compound, symmetry, system, theory, remark, result, experimental value
ScTiNi2, No. 225, -, r2SCAN meta-GGA, -, bulk modulus K 135 GPa, -
WGe2, No. 139, -, optB86b-vdW, -, "near-Fermi-level density of states (DOS, window half-width ≈ 0.4 eV) 0.265 states/eV per atom", -
Cu6SnWS8, F-43m, -, the Wannier-Mott model (on r²SCAN's masses and permittivity), -, exciton Bohr radius (Wannier-Mott model) 26.5 angstrom; E_b (Wannier-Mott) 0.037 eV, -
RbCuThSe3, Cmcm, -, r2SCAN meta-GGA, -, calculated density 5.83 g cm⁻³; energy above the lowest-energy combination of other phases -63 meV per atom; energy of cohesion 4.58 eV/atom, -
CsTlGe2Br6, No. 160, -, HSEsol, -, theoretical minimum vertical gap between the valence and conduction bands 1.43 eV; calculated density 4.61 g cm⁻³, -
wurtzite BN, -, -, PBEsol on HSE06 bands + spin-orbit coupling, -, "electron mobility (directional average, 300 K) 2228 cm²/Vs; electron mobility perpendicular to the c axis at 300 K 2051 cm²/Vs; electron mobility along the c axis at 300 K 2580 cm²/Vs; direction-averaged hole drift mobility at 300 K 460.5 cm²/Vs; 300 K ab-plane hole mobility μ_h 524.2 cm²/Vs; 300 K hole mobility along the crystallographic c axis 333.2 cm²/Vs", "BN (F-43m): electron mobility 825 cm²/(V s) (295 K, Hall mobility, Hall effect); BN (cubic, F-43m): electron mobility 200 cm²/(V s) (300 K), hole mobility 500 cm²/(V s) (5e+18 carriers per cm³, Hall mobility, p-type); BN (zincblende, F-43m): electron mobility 200 cm²/(V s) (n-type, highest achieved, donor density 6e16 cm-3)"
Mg-doped CuGaO2 (10^19.5 cm⁻³) grown at 800 °C with an anion share of 0.5 and a Cu share of 1, -, -, r²SCAN, -, log₁₀ of the hole density in cm⁻³ 19.37; acceptor transition level relative to the VBM 0.452 eV; log10 of the compensating charge density in e/cm³ 13.44; thermodynamic supersaturation -0.809 eV, -
KLaS2, No. 166, external pressure of 4.5 GPa, DFT (PBEsol), -, min. optical phonon freq. at Γ (imag. as negative) 121.6 cm^-1; average lattice thermal conductivity at 300 K 6.761 W m⁻¹ K⁻¹; lattice thermal conductivity κ_⊥ (normal to c) at 300 K 7.785 W m⁻¹ K⁻¹; lattice contribution to the c-axis thermal conductivity at 300 K 4.713 W m⁻¹ K⁻¹; mean κ_lat of the monoisotopic crystal at T = 300 K 6.804 W m⁻¹ K⁻¹, -
Na5Li2Hg, Pmma, -, r2SCAN meta-GGA, -, calculated density 2.31 g cm⁻³; energy above the lowest-energy combination of other phases 53 meV per atom; energy of cohesion 1.19 eV/atom; electronic density of states at the Fermi level N(E_F) 0.39 per eV per atom, -
WSeTe, -, "sheet, +1% uniaxial strain in its plane, at right angles to a shortest lattice vector", GLLB-SC, -, electron effective mass m* 0.32 m_0, -
Sc2GaN3, I4/mmm, -3% uniaxial strain along [001], DFT (PBEsol), -, volume per atom 10.5 Å³/atom, -
3C-SiC, F-43m, -2% uniaxial strain along [001], HSE06 hybrid DFT, -, theoretical lowest direct bandgap 5.750 eV, "unstrained SiC (3C, F-43m): smallest direct gap 6.0 eV (298 K)"
NiBeSi3, No. 160, -, r2SCAN meta-GGA, -, heat of formation -0.04 eV/atom, -
WSSe, No. 164, "freestanding sheet, number of layers: 2", DFT-LDA, -, cleavage energy 0.21 J m⁻², -
InAlO3, No. 160, -, PET-OMAD-S+D3(BJ) (machine-learned potential), -, bulk modulus K 199 GPa, -
InGa2Se3, No. 12, -, r²SCAN+rVV10, -, heat of formation -0.65 eV/atom, -
Ta3Nb2ReRu4, No. 166, -, DFT (PBE), -, calculated density 13.57 g cm⁻³; energy above the lowest-energy combination of other phases -3 meV per atom; energy of cohesion 7.61 eV/atom; electronic density of states at the Fermi level N(E_F) 0.79 per eV per atom, -
RbAuO2, Cmcm, -, HSE06 hybrid DFT, -, volume per atom 22.1 Å³/atom, volume 20.89 Å³/atom (diffraction)
Cu3OI, No. 221, -, MACE-MPA-0 (machine-learned potential), -, min. optical phonon freq. at Γ (imag. as negative) -74.97 cm^-1, -
NbP, I41md, -, DFT (PBE), without LO-TO splitting, highest phonon wavenumber at q = 0 (without LO–TO splitting) 383 cm^-1, "highest zone-centre phonon 389.2 cm⁻¹ (non-centrosymmetric body-centred tetragonal (NbAs type), single crystal, 300 K, polarized micro-Raman)"
monoclinic NaN3, -, -, r2SCAN meta-GGA, -, calculated density 1.93 g cm⁻³; energy above the lowest-energy combination of other phases -20 meV per atom; energy of cohesion 3.99 eV/atom, NaN3 (R-3m): density 1.85 g/cm³ (298 K)
marcasite-type FeSe2, -, biaxially strained by -2.4% in the (100) plane, DFT (PBEsol), -, distance from Fe to its farthest first-shell neighbor 2.321 angstrom; lattice strain perpendicular to the (100) planes 1.639 %, -
SiB2O5, No. 82, -, DFT (PBE), -, calculated density 1.06 g cm⁻³; energy above the lowest-energy combination of other phases 23 meV per atom; energy of cohesion 6.59 eV/atom, -
Sn2SSe, Pmc21, "sheet, 3 layers", DFT-LDA, -, cleavage energy 0.45 J m⁻², -